Computed values

r²SCAN+rVV10 gives monoclinic AgBi2S3Cl (P21/m) a volume of 23.1 Å³ per atom. When it is measured, the volume is 23.39 Å³/atom (diffraction).
r2SCAN meta-GGA predicts that Cs3NaSn4 (Cmcm) has a volume of 47.9 Å³ per atom.
r2SCAN meta-GGA gives trigonal UCu2P2 (P-3m1) a largest atomic moment of 1.99 μB, a magnetisation of 0.00 T, a size of the spin polarisation at Fermi level of 0.0 % and a lead of parallel spins over the best other order of -14 meV per magnetic atom. In experiments on it, the ordered moment is 2 μB (for U).
r2SCAN meta-GGA predicts that tetragonal CoBe2Al (I4/mmm) has a net moment of 0.00 μB per atom.
DFT (PBE) predicts that trigonal NaAlI2Cl2 (P3121) has a calculated least direct gap of 3.86 eV.
r²SCAN+rVV10 predicts that GaCrReO6 (P42nm) has a net moment of 0.00 μB per atom.
r²SCAN linear response gives KFeS2 (C2/c) a magnon bandwidth by linear response of 237 meV, a Curie-Weiss temperature by linear response of -2307 K and a magnon speed by linear response of 97.9 km/s.
HSE06 hybrid DFT gives hexagonal BaSrTc2O6 (P63/mmc) a net moment of 0.00 μB per atom.
r2SCAN meta-GGA gives the (121) facet of orthorhombic La3Mg3Ni2Au (Pnma) (spin-unpolarized) a surface energy of 0.96 J/m².
MS2 predicts that a sheet of HfSTe (two layers, parallel, Te over Hf) has a density of states within about 0.2 eV of the Fermi level of 0.198 states/eV per atom.
r2SCAN meta-GGA predicts that the (100) facet of orthorhombic LaIrSi2 (Cmcm) has a work function of 3.90 eV.
DFT-LDA predicts that triclinic Sc2ZrO5 (P-1) has a lowest optical vibration at Γ of 116 cm⁻¹, a highest vibration at Γ, with the longitudinal shift of 752 cm⁻¹ and a mean frequency of the polar vibrations of 244 cm⁻¹.
HSE06 hybrid DFT predicts that monoclinic P2TeO7 (P21/c) has a calculated band gap of 5.87 eV.
r2SCAN meta-GGA gives T′-La2PdO4 (I4/mmm) a density of 7.16 g/cm³, an energy above competing phases of 43 meV/atom, a cohesive energy of 6.15 eV/atom and a states at Fermi level of 0.39 per eV per atom. Experiment gives it a density of 7.177 g/cm³ (powder, X-ray).
PET-OMAD-S (machine-learned potential) predicts that GaInN2 (P-4m2) has an elastic constant C44 of 95.10 GPa, a Poisson's ratio (Hill average) of 0.300, a Vickers hardness (empirical estimate) of 10.60 GPa, a longitudinal speed of sound in a polycrystal of 6.097 km/s, a transverse speed of sound in a polycrystal of 3.259 km/s and an elastic Debye temperature of 456.9 K.
r2SCAN meta-GGA gives ZrNiSb (Pnma) a density of 8.45 g/cm³, an energy above competing phases of 42 meV/atom, a cohesive energy of 4.98 eV/atom and a states at Fermi level of 0.48 per eV per atom.